Simulation summary

ordered Cs0.5Rb1.5CuO2 (#38) was studied in SevenNet-l3i5 (machine-learned potential), where its atomic volume equals 24.3 Å³ per atom.

Within DFT (PBEsol), V3MoW (Cmcm) is found to have an atomic volume of 13.9 Å³ per atom.

MoRu7 (#35) was studied in r²SCAN+SOC, where its atomic volume equals 13.7 Å³ per atom.

Within r2SCAN meta-GGA, Cu2HgSnSe2S2 (Fmm2) (-1.6% biaxial strain in the (001) plane) is found to have an atomic volume of 22.7 Å³ per atom.

Within r2SCAN meta-GGA, Li2AgNpO6 (#12) is found to have an atomic volume of 12.4 Å³ per atom.

Within r2SCAN meta-GGA, rock-salt ThN (#225) is found to have an atomic volume of 17.3 Å³ per atom. As measured, it has a volume of 17.07 Å³/atom (diffraction).

Within r2SCAN meta-GGA, CsCl-type RuSi is found to have an atomic volume of 12.4 Å³ per atom.

ordered Ta0.5Nb0.5SbO5 (#38) was studied in DFT (PBEsol), where its atomic volume equals 16.9 Å³ per atom.

LaY3Ag2 (P4/mmm) was studied in r2SCAN meta-GGA, where its atomic volume equals 27.8 Å³ per atom.

C2F6Se (P21/m) (at 4.5 GPa) was studied in r²SCAN+D3(BJ) (remark: doubtful: two programs disagree under rev-vdW-DF2), where its atomic volume equals 11.5 Å³ per atom.

Mg3BN3 (#123) was studied in r2SCAN meta-GGA, where its atomic volume equals 10.8 Å³ per atom. Experimentally, Mg3BN3 (P63/mmc) has a volume of 12.46 Å³/atom (diffraction).

RuAsP (#31) was studied in r2SCAN meta-GGA, where its atomic volume equals 15.7 Å³ per atom.

Within r²SCAN+U, YbUSi2O7 (#5) is found to have an atomic volume of 13.6 Å³ per atom.

Within TPSS, RhZnSn (#216) is found to have an atomic volume of 18.6 Å³ per atom.

Within r²SCAN+rVV10, 1T-SiTe2 is found to have an atomic volume of 27.9 Å³ per atom.

Within r²SCAN+rVV10, ordered TlInTe0.5Se1.5 (#42) is found to have an atomic volume of 29.2 Å³ per atom.